Simulation summary

tetragonal MgBaPF (space group P4/nmm, tetragonal) by an estimate of Ce³⁺'s light (r2SCAN+U ΔSCF and a learned potential's force constants) → estimated Stokes shift of Ce³⁺ 0.18 eV, estimated width of each of Ce³⁺'s two emission bands at 300 K 168 meV
Lu3YO6 (space group Ia-3) by an estimate of Ce³⁺'s light (r2SCAN+U ΔSCF and a learned potential's force constants) → estimated Stokes shift of Ce³⁺ 0.41 eV, estimated width of each of Ce³⁺'s two emission bands at 300 K 277 meV
rhombohedral LaHBrF (space group R-3m, rhombohedral) by an estimate of Ce³⁺'s light (PBEsol ΔSCF and a learned potential's force constants) → estimated Stokes shift of Ce³⁺ 0.59 eV, estimated width of each of Ce³⁺'s two emission bands at 300 K 365 meV
hexagonal BABF (space group P-62c, hexagonal) by an estimate of Ce³⁺'s light (r2SCAN+U ΔSCF and a learned potential's force constants) → estimated Stokes shift of Ce³⁺ 0.89 eV, estimated width of each of Ce³⁺'s two emission bands at 300 K 369 meV
monoclinic La12OCl34 (space group Pm, monoclinic), site: La5 by an estimate of Ce³⁺'s light (PBEsol ΔSCF and a learned potential's force constants) → estimated Stokes shift of Ce³⁺ 0.13 eV, estimated width of each of Ce³⁺'s two emission bands at 300 K 141 meV
triclinic barium pyroarsenate (space group P-1, triclinic) by an estimate of Ce³⁺'s light (r2SCAN+U ΔSCF and a learned potential's force constants) → estimated Stokes shift of Ce³⁺ 0.37 eV, estimated width of each of Ce³⁺'s two emission bands at 300 K 245 meV
Sr2Sc2O5 (space group C2/m) by an estimate of Ce³⁺'s light (r2SCAN+U ΔSCF and a learned potential's force constants) → estimated Stokes shift of Ce³⁺ 0.56 eV, estimated width of each of Ce³⁺'s two emission bands at 300 K 298 meV